Calculated properties

We ran GGA-PBEsol on tetragonal lanthanum iridium silicide LaIr2Si2 in I4/mmm and found that its bulk modulus B0 is 166 GPa.

We ran MACE-MPA-0 (machine-learned potential) on tetragonal TaVW2 intermetallic in P4/mmm and found that its bulk modulus B0 is 283 GPa.

We ran PET-OMAD-S (machine-learned potential) on LaIn3 in Pm-3m and found that its bulk modulus B0 is 58 GPa.

We ran GGA-PBE on trigonal Ga2PAs in P3m1 (with the lattice vectors of In2PAs) and found that its bulk modulus B0 is 18 GPa.

We ran GGA-PBE on AlAsO4 in P21/c and found that its bulk modulus B0 is 196 GPa. As measured, AlAsO4 (low-quartz type, P3121) has a bulk modulus of 36 GPa (single crystal, single-crystal X-ray diffraction in diamond-anvil cell).

When α-MoB2 in P6/mmm is calculated with GGA-PBEsol, the bulk modulus B0 is 321 GPa. Measurements on MoB2 (P6/mmm) find a bulk modulus of 317 GPa (powder, synchrotron XRD in a diamond anvil cell to 32.1 GPa).

We ran r2SCAN meta-GGA on hexagonal TaWCo6 intermetallic in P-6m2 and found that its bulk modulus B0 is 292 GPa.

We ran MACE-MPA-0 (machine-learned potential) on Cu and found that its bulk modulus B0 is 131 GPa. In experiments on it, the bulk modulus is 139 GPa (99.90% pure).